Calculated properties

AgCu$_{3}$PO$_{2}$ in P$\bar{1}$, #2 / r2SCAN+rVV10 / average volume per atom 12.7 A^3/atom
K$_{5}$PPo in P4/mmm, #123 / r2SCAN+rVV10 / average volume per atom 37.5 A^3/atom
MnIn2GaO6 in P1 / r2SCAN+U / average volume per atom 11.2 A^3/atom
CaMgLa4Se2S4 in Pm / PET-OMat-S (machine-learned potential) / average volume per atom 25.0 A^3/atom
VBiPbO$_{5}$ in P$\bar{1}$, #2, -1.5% strain applied along the [001] axis / PET-OMAD-S (machine-learned potential) / average volume per atom 15.5 A^3/atom
GaZnAgSr in Cm, #8 / vdW-DF2 / average volume per atom 26.6 A^3/atom
Y$_{3}$SiN$_{4}$H in P6$_{3}$mc, #186 / r²SCAN / average volume per atom 13.3 A^3/atom
V$_{2}$YbRb$_{3}$O$_{8}$ in P$\bar{3}$m1, #164 / r²SCAN / average volume per atom 17.2 A^3/atom
ordered In$_{0.8}$Ga$_{0.2}$P$_{0.8}$Sb$_{0.2}$ in R3m, #160 / PBEsol / average volume per atom 26.0 A^3/atom
Cs$_{2}$CaTe$_{2}$O$_{6}$ in R$\bar{3}$m, #166 / r²SCAN / average volume per atom 20.9 A^3/atom
ordered Hg$_{0.5}$Zn$_{0.5}$Te in Pmn2$_{1}$, #31 / r2SCAN+rVV10 / average volume per atom 31.2 A^3/atom
orthorhombic SnSrO$_{3}$ in Pnma, #62 / r²SCAN / average volume per atom 13.3 A^3/atom [experiment: volume 13.07 Å³/atom (diffraction)]
Ga$_{2}$CaAs$_{2}$ in R$\bar{3}$m, #166 / LDA / average volume per atom 21.8 A^3/atom
C$_{4}$H$_{12}$Cl$_{4}$S$_{2}$Sn in P2$_{1}$/c, #14 / r2SCAN+rVV10 / average volume per atom 13.1 A^3/atom [experiment: volume 13.74 Å³/atom (173 K, diffraction)]
pseudocubic Si$_{3}$P$_{4}$ in P$\bar{4}$3m, #215, (110)-plane biaxial strain: -0.75% / vdW-DF / average volume per atom 19.7 A^3/atom
WTa$_{3}$O$_{6}$ in R3, #146 / HSE06 / average volume per atom 11.2 A^3/atom